Calculated properties

## AuMgSr4 (P21/m, monoclinic)
r2SCAN meta-GGA results
ΔHf: -0.26 eV atom⁻¹

## Ca2HN (R-3m, rhombohedral)
DFT-LDA results
volume: 14.9 Å3/atom
experimental value: Ca2HN (Fd-3m): volume 16.28 Å³/atom (293 K, diffraction)

## Co7Nb6 μ phase
PBEsol+DMFT results
calculated band gap: 0.00 eV

## InSnSe (P-3m1), at 600 K
r2SCAN+rVV10 results
median group velocity vg of the heat carriers in the direction of maximum thermal conductivity: 1.2 km/s
median τ of heat-carrying phonons along the κ_max direction: 8.3 ps

## AuNb2 (P4/nmm, tetragonal)
r2SCAN meta-GGA results
volume: 17.8 Å3/atom

## Nb2O8TiZn (P2, monoclinic), (101) surface
r2SCAN meta-GGA results
surface energy per unit area: 1.40 J/m²

## Ba4CaZn (P4/mmm)
r2SCAN meta-GGA results
shear modulus μ: 7.3 GPa
E-modulus: 18.4 GPa
Poisson's ratio: 0.26
D_calc: 3.56 g/cm^3
bulk modulus: 12.5 GPa
universal elastic anisotropy index: 0.98

## Sn2OF2 (P42/nmc)
r2SCAN meta-GGA results
principal component of the electric field gradient at the fluorine site: 4.44 ×10²¹ V/m²
η of the EFG at F: 0.27

## Br4CdCsTl (P21/m, monoclinic)
r2SCAN+rVV10 shifted to the HSE06 gap results
static refractive index n(0): 1.91
ε∞: 3.66
index of refraction at 589 nm: 1.97
optical birefringence (λ → ∞): 0.071
optical birefringence at 589 nm: 0.078
Abbe number: 22

## AlBa3F9 (Pnma, orthorhombic), point defect Vac_F, 4c position, (x, y, z) = (0.36, 0.25, 0.65)
r2SCAN with HSE06 band edges results
ZPL (h⁺ capture at q = 0): 6.67 eV
dFC (hole capture, initial charge state 0): 1.24 eV
avg. phonon energy (h⁺ capture at q = 0): 37 meV
Huang–Rhys factor S (lower bound, hole capture, q = 0): 33.6
classical hole capture barrier from the configuration coordinate diagram (initial charge 0): 5.97 eV
Eem (radiative h⁺ capture, initial charge 0): 5.44 eV

## Au6HfPd (C2/m, monoclinic)
r2SCAN meta-GGA results
bare Drude plasma energy: 4.76 eV
lowest of the three principal unscreened plasma energies: 4.31 eV
solar absorptance αs (opaque): 41 %
light transmittance τv of a 10 nm layer: 25 %
width of the hyperbolic region: 0.00 eV
mean imaginary dielectric constant ε₂ due to interband transitions at wavelengths of 800 to 2500 nm: 38

## AgAl2Sc3Se8 (R3m, rhombohedral)
r2SCAN meta-GGA results
ΔHf: -1.40 eV atom⁻¹

## CaUO4 (R-3m), holes
r2SCAN+SOC results
Seebeck coefficient S at room temperature and doping concentration 1e+18 cm⁻³: 788 uV/K
Seebeck coefficient S at room temperature and doping concentration 1e+19 cm⁻³: 589 uV/K
Seebeck coefficient S at room temperature and doping concentration 1e+20 cm⁻³: 392 uV/K
Seebeck coefficient S at room temperature and doping concentration 1e+21 cm⁻³: 201 uV/K

## Ga2O7PbSb2 (R32, rhombohedral)
r2SCAN meta-GGA results
calculated band gap: 3.08 eV

## Br6Ca2Mg (C2/m, monoclinic)
r2SCAN+rVV10 results
calculated band gap: 4.85 eV

## orthorhombic perovskite GeMgO3
SOGGA results
average ε∞: 4.000
directionally averaged long-wavelength refractive index: 2.000
experimental value: GeMgO3 (phase not stated): refractive index 1.755 (at 589 nm, middle principal value)